DFT results

compound	space group	case	theory	result	lab value
InVO4 (indium vanadate)	F-43m	-	HSE06+BSE	binding energy of the lowest direct exciton 2.609 eV; energy of the lowest bright exciton 3.240 eV; refractive index at 589 nm with excitons 1.745	-
Cs3KAuI2Cl	Pm	-	HSE06+BSE	binding energy of the lowest direct exciton 1.459 eV	-
C4H12F4O2Se2Sn2	P-1	[100] axis strained uniaxially by +2.4%	HSE06+BSE	binding energy of the lowest direct exciton 1.665 eV; energy of the lowest bright exciton 3.381 eV; refractive index at 589 nm with excitons 1.919	-
LiAgC2	P-6m2	(0001)-plane biaxial strain: -3%	HSE06+BSE	binding energy of the lowest direct exciton 0.393 eV; energy of the lowest bright exciton 2.781 eV; refractive index at 589 nm with excitons 2.565	-
CaBF5	Pmn21	-	HSE06+BSE	binding energy of the lowest direct exciton 2.398 eV; energy of the lowest bright exciton 7.859 eV; onset of strong absorption (10 per μm) 7.698 eV; reflectance at 589 nm 4.221 %; refractive index at 589 nm 1.517; refractive index at 193 nm 1.701	-
N (nitrogen)	C2/m	pressure: 0.5 GPa	HSE06+BSE	binding energy of the lowest direct exciton 6.046 eV; energy of the lowest bright exciton 7.591 eV; refractive index at 589 nm with excitons 1.427	N2 (solid) at ambient pressure: refractive index 1.22 (at 488 nm, 60 K)
CaTiAs2O8	C2/m	-	HSE06+BSE	binding energy of the lowest direct exciton 0.867 eV; reflectance at 589 nm 11.34 %; refractive index at 589 nm 2.016	-
Sc2PbTiO6	R3	(0001)-plane biaxial strain: +1.2%	HSE06+BSE	binding energy of the lowest direct exciton 0.620 eV; energy of the lowest bright exciton 3.326 eV; refractive index at 589 nm with excitons 2.467	-
palmierite-type Ba3Nb2O8	R-3m	-	HSE06+BSE	binding energy of the lowest direct exciton 1.219 eV; energy of the lowest bright exciton 5.088 eV; refractive index at 589 nm with excitons 1.994	-
TiSi3O8	P-4	-	HSE06+BSE	binding energy of the lowest direct exciton 2.689 eV; energy of the lowest bright exciton 4.045 eV; refractive index at 589 nm with excitons 1.597	-
PbSbF5	Cc	-	HSE06+BSE	binding energy of the lowest direct exciton 0.967 eV; energy of the lowest bright exciton 4.855 eV; refractive index at 589 nm with excitons 1.975	-
AgBC4PN3	R3m	ε = +2.4% along [11-20], all other strain components zero	HSE06+BSE	binding energy of the lowest direct exciton 2.945 eV; energy of the lowest bright exciton 3.601 eV	-
SiCl3	R-3	pressure: 6 GPa	HSE06+BSE	binding energy of the lowest direct exciton 1.202 eV; energy of the lowest bright exciton 5.062 eV; refractive index at 589 nm with excitons 1.962	-
oxammite (C2H10N2O5)	-	(100)-plane biaxial strain: +2.4%	HSE06+BSE	binding energy of the lowest direct exciton 3.060 eV	-
Sc2SiGeO7	Cm	-	G0W0+BSE	binding energy of the lowest direct exciton 1.106 eV; energy of the lowest bright exciton 6.648 eV; refractive index at 589 nm with excitons 1.855	-
FrK2NbO4	I-42m	+4.5% [110]/[001] shear strain	HSE06+BSE	binding energy of the lowest direct exciton 0.818 eV; refractive index at 589 nm with excitons 1.794	-
Li2AgF3	P-3m1	pressure: 3 GPa	HSE06+BSE	binding energy of the lowest direct exciton 1.770 eV; energy of the lowest bright exciton 3.426 eV	-
C8H18N2O4	C2/m	pressure: 2 GPa	G0W0+BSE	binding energy of the lowest direct exciton 3.122 eV; refractive index at 589 nm with excitons 1.652	-
anatase titania	-	[100] axis strained uniaxially by -1%	HSE06+BSE	binding energy of the lowest direct exciton 0.367 eV; energy of the lowest bright exciton 3.697 eV; onset of strong absorption (10 per μm) 3.553 eV; reflectance at 589 nm 19.13 %; refractive index at 589 nm 2.555	TiO2 (I41/amd): exciton binding 0.18 eV (for the direct exciton, relative to the direct gap, at 20 K, by photoemission and ellipsometry, on an n-doped single crystal); unstrained TiO2 (anatase, I41/amd): refractive index 2.55 (in air)
Kr (krypton)	P63/mmc	-	HSE06+BSE	binding energy of the lowest direct exciton 2.047 eV; energy of the lowest bright exciton 6.600 eV; refractive index at 589 nm with excitons 1.470	Kr (solid, Fm-3m): exciton binding energy 1.53 eV (depends on the exciton model applied), refractive index 1.367 (at 589 nm, 67 K)
H5NBr2	Imm2	pressure: 2 GPa	HSE06+BSE	binding energy of the lowest direct exciton 0.965 eV; energy of the lowest bright exciton 5.068 eV; refractive index at 589 nm with excitons 1.881	-
CH2ClF (HCFC-31)	P21	pressure: 1 GPa	HSE06+BSE	binding energy of the lowest direct exciton 3.140 eV; energy of the lowest bright exciton 6.662 eV; refractive index at 589 nm with excitons 1.629	-
TiN2O6F2	P-3	-	HSE06+BSE	binding energy of the lowest direct exciton 1.344 eV; energy of the lowest bright exciton 3.098 eV; refractive index at 589 nm with excitons 2.089	-
SrTiO3 (STO)	P21/m	-	HSE06+BSE	binding energy of the lowest direct exciton 1.849 eV; energy of the lowest bright exciton 4.322 eV; refractive index at 589 nm with excitons 1.948	SrTiO3 (Pm-3m): refractive index 2.409 (single crystal, at 589 nm)